CdTe, (001)-plane biaxial strain: +1.5%; GW (G0W0 from PBE); theoretical VBM–CBM gap 1.33 eV [expt.: unstrained CdTe (F-43m): band gap 1.44 eV]
GaN, at 8 gigapascals; GGA-PBEsol; theoretical VBM–CBM gap 2.16 eV [expt.: GaN (P63mc) at ambient pressure: band gap 3.4 eV (bulk)]
antifluorite Li2S, -3% strain along [111], no Poisson relaxation; r²SCAN; theoretical VBM–CBM gap 3.76 eV
LiAlP2S6 (C2/c); HSE; theoretical VBM–CBM gap 3.68 eV
TiZn2 (P63/mmc); WC; theoretical VBM–CBM gap 0.00 eV
tetragonal Co3Mn (P4/mmm), (001)-plane biaxial strain: -2%; GGA-PBE; theoretical VBM–CBM gap 0.00 eV
α-quartz O2Si; DD-RSH-CAM; theoretical VBM–CBM gap 10.85 eV [expt.: band gap 9.0 eV (quartz, approximate)]
cubic Ba2O6PoTi (Fm-3m); HSE; theoretical VBM–CBM gap 3.37 eV
cubic CaIrP (P213); r²SCAN; theoretical VBM–CBM gap 0.00 eV
cubic BaBiHfKO6 (F-43m); r²SCAN; theoretical VBM–CBM gap 1.90 eV
LiGaTeS (Pna21); HSE; theoretical VBM–CBM gap 3.25 eV
orthorhombic Ba2O5PbZr (Imm2); HSE; theoretical VBM–CBM gap 3.77 eV